{"compound": "yttrium monoaluminate perovskite (YAlO3)", "experiment": "heat capacity = 91.3 J/(mol K) (298 K, quoted from Aggarwal et al.)", "method": "a learned potential, quasi-harmonic to first order, at constant pressure, without any electrons' part, on a structure that the potential relaxed and DFT didn't", "Cp at 300 K (MLIP) [J/(mol K)]": 90.5}
{"compound": "Hf4Al3", "space_group": "P6/mmm", "method": "a learned potential, quasi-harmonic to first order, at constant pressure, on a structure that the potential relaxed and DFT didn't", "Cp at 300 K (MLIP) [J/(mol K)]": 163.8}